Simulation summary

SrHfO3 (Cmcm)
functional: DFT-r2SCAN
linear strain along a (%) per 1% increase in volume: 0.38
per cent change in b-axis length for a unit-cell volume change of 1 per cent: 0.29
% change in c per 1% change in cell volume: 0.34

FrIrCl6 (No. 166)
functional: r²SCAN+rVV10
volume magnetization μ_0M: 0.10 T
DOS spin polarization at E_F: -100 %

TiTaMoO6 (No. 163)
functional: r²SCAN+U
mean atomic volume: 11 A^3/atom

Fm-3m CaF2(110) on P63mc AlN(11-20)
functional: r²SCAN+rVV10 with HSE06 band edges
barrier height for holes going from CaF2 to AlN: -4.18 eV
barrier height for electrons going from AlN to CaF2: -0.33 eV

ReMn2 (No. 194)
functional: DFT-r2SCAN
mean atomic volume: 12 A^3/atom

Ag3P11 (No. 8), -3% biaxial strain in the (001) plane
functional: DFT-r2SCAN
mean atomic volume: 20 A^3/atom
measured: unstrained Ag3P11 (Cm): volume = 20.31 Å³/atom (diffraction)

BeMgSi2As4 (No. 121), on the lattice of BeMgGe2As4
functional: PET-OMAD-S (machine-learned potential)
minimum optical phonon frequency ω_min at the Γ point (imaginary modes negative): 92.57 cm-1

WSi2C3 (Imm2)
functional: DFT-PBEsol
remark: without LO-TO splitting
top zone-centre optical mode: 759 cm-1